Calculated properties

Sr2CrF8 (C2/m)
functional: r2SCAN+SOC
total spin magnetisation (μ₀M_spin): 0.14 T

LaGdSi2I2 (P3m1)
functional: r2SCAN+rVV10
size of the spin moment per gadolinium atom with spin-orbit interaction included: 7.05 μB

HgZnP2O7 (C2)
functional: r2SCAN+SOC
hole-band spin splitting: 5 meV
spin-splitting coefficient α_VB: 0.09 eV Å
spin splitting of the conduction band: 0.00 meV

SrTiVO5 (C2/c)
functional: r2SCAN meta-GGA
net magnetization: 0.12 Bohr magnetons per atom

Ga5N3As2 (R3m), at the lattice parameters of Ga5N3P2
functional: r2SCAN+SOC
electronic DOS in a window of about ±0.2 eV centered on the Fermi energy: 0.047 states/eV per atom

InSn3Se4 (P4/mmm)
functional: r2SCAN+rVV10
calculated band gap with SOC: 0.00 eV

SrY2O4 (Pnma)
functional: HSE06 hybrid DFT
lattice contribution to the a-axis thermal conductivity at 300 K (HSE06 + BTE): 2.77 W/mK
lattice thermal conductivity along the b axis at 300 K from the Boltzmann transport equation with HSE06: 6.68 W/mK
lattice part of the thermal conductivity parallel to c at 300 K (Boltzmann transport theory, HSE06 hybrid DFT): 2.60 W/mK
phonon MFP at 50% of cumulative κ_L at 300 K from the HSE06 Boltzmann transport equation: 15.3 nm
κ_L,avg (300 K, isotopically pure, BTE, HSE06): 4.03 W/mK
four-phonon scattering fraction for heat-carrying phonons at 300 K (BTE, HSE06): 12.6 %
measured: thermal conductivity = 7.6 W/(m K) (polycrystal, 99% dense, 300 K, laser flash with DSC heat capacity), thermal conductivity = 7.6 W/(m K) (polycrystal, 300 K, 98.8% dense, laser flash)

CsPaAt6 (R-3m)
functional: r2SCAN+rVV10
hull distance: 2 meV/atom
theoretical density: 6.64 g/cc
ΔE_f with SOC: -0.914 eV atom⁻¹

Zr2CoNi (Amm2)
functional: r2SCAN meta-GGA
theoretical density: 7.60 g/cc
E_hull (compound itself excluded from the hull): 49 meV/atom
energy of cohesion: 5.51 eV atom⁻¹
electronic DOS g(E_F): 0.79 per eV per atom

CdAlSbSe (R3m), holes
functional: r2SCAN+SOC
remark: The undoped crystal's own electrons and holes change the coefficient by 10 μV/K or more up to 10¹⁸ per cm³ at 900 K, and the second set's often at heavier doping and lower temperature too. Those values hang on the gap, and on giving electrons and holes the same relaxation time. r2SCAN usually makes a gap too narrow. HSE06 gives these bands a gap of 1.06 eV
(S²σ/τ)_max at T = 900 K subject to abs(S) ≥ 100 μV/K: 21 ×10¹⁰ W/(m K² s)

CaPd2F11 (I4/mcm), (101)-oriented surface, top layer F, then F
functional: r2SCAN meta-GGA
remark: The work function lies outside the usual range, so it may be wrong
work function φ: 9.14 eV

AgCuSnF6 (P-31c)
functional: r2SCAN meta-GGA
Drude plasma energy ħΩ_p: 1.01 eV
rms electron group velocity at E_F: 1.35 ×10⁵ m/s
figure of merit ρ_0λ: 162 ×10⁻¹⁶ Ω m²
smallest principal plasma frequency: 0.99 eV
Drude plasma energy (maximum over directions): 1.03 eV
product of resistivity and electron mean free path along the most favourable axis: 155 ×10⁻¹⁶ Ω m²

VBSbO (P4/nmm)
functional: DFT (PBEsol)
mean atomic volume: 14.7 A^3/atom

RbKPbS2 (C2/m)
functional: HSE06 hybrid DFT
calculated E_g^dir: 1.92 eV
calculated band gap with SOC: 1.55 eV
calculated direct band gap with SOC: 1.86 eV

CeRu4Sb12 (Im-3)
functional: r2SCAN meta-GGA
D(E_F) with spin-orbit interaction: 0.33 per eV per atom

ZnAu2F8 (P21/c), sulfur on the fluorine site, atomic position 4e: 0.44, 0.7, 0.28
functional: HSE06 hybrid DFT
E(+1/0) - E_VBM: 1.65 eV
E_CBM - E(+1/0): 2.27 eV
E(0/−1) - E_VBM: 3.32 eV
E_CBM - E(0/−1): 0.60 eV